Within an estimate of Ce³⁺'s light (PBEsol ΔSCF and a learned potential's force constants), BaSrZnS3 (Pnma) is found to have an estimated Ce³⁺ Stokes shift of 0.23 eV and an estimated FWHM of each of the two Ce³⁺ emission bands at 300 K of 189 meV.